Calculated properties

With r2SCAN+rVV10, we obtain for W3NbS8 (space group No. 25) an incompressibility of 61 GPa.

With r²SCAN, we obtain for TiTa2Mo5 (space group I4/mmm) an incompressibility of 236 GPa.

With r²SCAN, we obtain for Au8Ag2Sc (space group No. 12) an incompressibility of 137 GPa.

Calculations on FeB-type CuY with r²SCAN yield an incompressibility of 72 GPa. When CuY (Pm-3m) is measured, the bulk modulus is 70.5 GPa (single crystal, from single-crystal elastic constants).

With r²SCAN, we obtain for Cd8Zn3RuTe12 (space group P1) an incompressibility of 43 GPa.

With r²SCAN, we obtain for Hf2O(PO4)2 (space group Cmce) an incompressibility of 169 GPa.

Calculations on MoNa4O5 (space group No. 2) with r²SCAN yield an incompressibility of 54 GPa.

Calculations on K2RbCsCl4 (space group No. 10) with PBEsol yield an incompressibility of 17 GPa.

Calculations on Al2Nb4C (space group No. 227) with r²SCAN yield an incompressibility of 196 GPa.

With r²SCAN, we obtain for AlGa12Y4 (space group No. 229) an incompressibility of 77 GPa.

Calculations on OsCa3O6 (space group No. 14) with r²SCAN yield an incompressibility of 131 GPa.

Calculations on RbAlBP2O8(OH) (space group P21/c) with r²SCAN yield an incompressibility of 54 GPa.

Calculations on Cr12Ni8Tl3RbCs4O48 (space group No. 146) with r2SCAN+U yield an incompressibility of 55 GPa.

Calculations on Ti3Ge (space group No. 139) with BEEF-vdW yield an incompressibility of 124 GPa.

With r²SCAN, we obtain for Ni3YSi2 (space group No. 191) an incompressibility of 165 GPa.

With r²SCAN, we obtain for NiCo2RuSi2 (space group No. 156) (remark: doubtful) an incompressibility of 234 GPa.